Within PBEsol+DMFT, a (11-20)-oriented surface of rhombohedral CoW in No. 166 (5.4 Å thick film) is found to have an electronic heat capacity coefficient γ of 11.930 mJ/(mol K²).
Within PBEsol+DMFT, orthorhombic Al₅Pd₃Ru₃Sn in No. 35 is found to have an electronic heat capacity coefficient γ of 6.19 mJ/(mol K²).
MoNiAg2Al6 in Amm2 (-1% uniaxial strain along [100]) was studied in PBEsol+DMFT, where its electronic heat capacity coefficient γ equals 6.62 mJ/(mol K²).
Ru5Ni2Sn4 in P3m1 was studied in PBEsol+DMFT, where its electronic heat capacity coefficient γ equals 49.83 mJ/(mol K²).
Within PBEsol+DMFT, tetragonal CaCoP₂Rh in No. 119 (at 12 gigapascals) is found to have an electronic heat capacity coefficient γ of 9.035 mJ/(mol K²).
hexagonal AlNTi₂ in No. 194 ([0001], [11-20] shear strain component = +2.25%) was studied in PBEsol+DMFT, where its electronic heat capacity coefficient γ equals 5.512 mJ/(mol K²). Experimentally, unstrained AlNTi2 (MAX phase, P63/mmc) has a Sommerfeld coefficient of 5.92 mJ/(mol K²) (low-temperature heat capacity).
tetragonal Ni₄SbSn in No. 99 was studied in PBEsol+DMFT, where its electronic heat capacity coefficient γ equals 12.792 mJ/(mol K²).
Within PBEsol+DMFT, orthorhombic FeGa₄In₄Ru₃ in No. 44 is found to have an electronic heat capacity coefficient γ of 31.57 mJ/(mol K²).
LaNiGe in P4/nmm was studied in PBEsol+DMFT, where its electronic heat capacity coefficient γ equals 7.464 mJ/(mol K²).
Within PBEsol+DMFT, Fe6MnPdB4 in Amm2 is found to have an electronic heat capacity coefficient γ of 161.8 mJ/(mol K²).
Within PBEsol+DMFT, tetragonal As₂Pd₂Sr in No. 139 is found to have an electronic heat capacity coefficient γ of 4.570 mJ/(mol K²). Experiment gives As2Pd2Sr (I4/mmm) a Sommerfeld coefficient of 6.45 mJ/(mol K²) (at low temperatures, from the normal-state heat capacity, on a single crystal).
Hf3Zr6Ti3Fe2Se4 in P31m (at 1.5 GPa) was studied in PBEsol+DMFT, where its electronic heat capacity coefficient γ equals 39.82 mJ/(mol K²).
Within PBEsol+DMFT, tetragonal Ni₄Pd in No. 87 is found to have an electronic heat capacity coefficient γ of 123.40 mJ/(mol K²).
CuAl2-type BMo₂ was studied in PBEsol+DMFT, where its electronic heat capacity coefficient γ equals 5.301 mJ/(mol K²). Experimentally, it has a Sommerfeld coefficient of 8.52 mJ/(mol K²).
A (100)-oriented surface of tetragonal AlCoNiRu in No. 119 (5.4 Å thick film) was studied in PBEsol+DMFT, where its electronic heat capacity coefficient γ equals 40.40 mJ/(mol K²).
211 MAX phase AlCV₂ was studied in PBEsol+DMFT, where its electronic heat capacity coefficient γ equals 7.368 mJ/(mol K²). In experiments on it, the Sommerfeld coefficient is 9.08 mJ/(mol K²) (MAX phase, low-temperature heat capacity).
YTi2Ge2 in I4/mmm was studied in PBEsol+DMFT, where its electronic heat capacity coefficient γ equals 14.365 mJ/(mol K²).
Within PBEsol+DMFT, hexagonal CrMoP₂ in No. 187 (P-6m2-ordered, unlike-pair fraction 12%) is found to have an electronic heat capacity coefficient γ of 6.164 mJ/(mol K²).
tetragonal NiP₂Si in No. 115 was studied in PBEsol+DMFT, where its electronic heat capacity coefficient γ equals 4.796 mJ/(mol K²).
Within PBEsol+DMFT, cubic CoRhTaZn in No. 216 is found to have an electronic heat capacity coefficient γ of 12.972 mJ/(mol K²).
rhombohedral MgMoN₂ in No. 166 was studied in PBEsol+DMFT, where its electronic heat capacity coefficient γ equals 3.760 mJ/(mol K²).
Within PBEsol+DMFT, orthorhombic Co₂NiPt₂ in No. 44 is found to have an electronic heat capacity coefficient γ of 84.00 mJ/(mol K²).
Rh8AlGa7 in R3 was studied in PBEsol+DMFT (remark: doubtful: the average over energy may be far from the value at the Fermi level itself, and can even change the other way), where its electronic heat capacity coefficient γ equals 6.06 mJ/(mol K²).
Within PBEsol+DMFT, hexagonal GeNbPt in No. 186 is found to have an electronic heat capacity coefficient γ of 7.617 mJ/(mol K²).
Within PBEsol+DMFT, a (111)-oriented surface of cubic Cr in No. 223 (6.8 Å thick film) is found to have an electronic heat capacity coefficient γ of 5.099 mJ/(mol K²).
monoclinic Co₂IrNiZr₂ in No. 12 was studied in PBEsol+DMFT, where its electronic heat capacity coefficient γ equals 22.536 mJ/(mol K²).
orthorhombic GeHf₂Si₂V in No. 65 was studied in PBEsol+DMFT, where its electronic heat capacity coefficient γ equals 11.676 mJ/(mol K²).
Within PBEsol+DMFT, rhombohedral Mn₃Zn in No. 166 is found to have an electronic heat capacity coefficient γ of 25.380 mJ/(mol K²).
monoclinic ReSe₃TeV in No. 6 (ε_biax = -1% in the (001) plane) was studied in PBEsol+DMFT, where its electronic heat capacity coefficient γ equals 4.476 mJ/(mol K²).
A (10-10)-oriented surface of ReB2-type B₂Ru (7.5 Å thick film) was studied in PBEsol+DMFT, where its electronic heat capacity coefficient γ equals 2.349 mJ/(mol K²).
Within PBEsol+DMFT, WIr2Co in Amm2 is found to have an electronic heat capacity coefficient γ of 11.240 mJ/(mol K²).
Within PBEsol+DMFT, monoclinic Al₄IrPd in No. 12 is found to have an electronic heat capacity coefficient γ of 3.372 mJ/(mol K²).